DFT results

## Lu4N2Se3 (space group C2/m)
r²SCAN+rVV10 results
V/N: 21.1 Å^3/atom

## orthorhombic SiPCl (space group #31)
r²SCAN+rVV10 results
V/N: 22.7 Å^3/atom

## cubic Pt2Al3Si (space group #224)
r²SCAN+rVV10 results
V/N: 16.6 Å^3/atom

## rock-salt LaSb (space group Fm-3m), -3% biaxial strain in the (001) plane
GGA-PBEsol results
V/N: 31.8 Å^3/atom
lab value: unstrained LaSb (Fm-3m): volume = 34.17 Å³/atom (diffraction)

## LiHoS2 (space group R-3m)
r²SCAN+rVV10 results
V/N: 19.8 Å^3/atom

## orthorhombic MgTiB4 (space group #47)
DFT-LDA results
V/N: 8.6 Å^3/atom

## Mo3Ag (space group Pm-3n)
GGA-PBEsol results
V/N: 15.5 Å^3/atom

## orthorhombic cadmium selenide (space group #36)
Stillinger-Weber (force field) results
V/N: 27.7 Å^3/atom
lab value: CdSe (P63mc): volume = 28.05 Å³/atom (diffraction)

## hexagonal AlNb3O6 (space group #182)
r2SCAN meta-GGA results
V/N: 11.0 Å^3/atom

## fluorite-type AuGa2
PBE+D3(BJ) results
V/N: 19.1 Å^3/atom
lab value: volume = 18.57 Å³/atom (diffraction)

## cubic Laves phase YPt2
GGA-PBEsol results
V/N: 18.3 Å^3/atom
lab value: volume = 18.22 Å³/atom (diffraction)

## hexagonal molybdenum disulphide (space group #194)
HSE06+D3 results
V/N: 16.6 Å^3/atom
lab value: volume = 17.86 Å³/atom (diffraction)

## Ba2TiPoO6 (space group R-3)
r²SCANh results
V/N: 14.7 Å^3/atom

## rock-salt NaBr (space group Fm-3m), -1% uniaxial strain along [001]
MACE-MPA-0 (machine-learned potential) results
V/N: 27.4 Å^3/atom
lab value: unstrained NaBr (Fm-3m): volume = 26.64 Å³/atom (diffraction)

## rhombohedral Cs6OCl4 (space group #167)
r²SCAN+rVV10 results
V/N: 37.4 Å^3/atom
lab value: volume = 38.18 Å³/atom (diffraction)

## rhombohedral barium aluminate (space group #146)
r2SCAN meta-GGA results
V/N: 15.9 Å^3/atom
lab value: BaAl2O4 (P6322): volume = 14.88 Å³/atom (diffraction)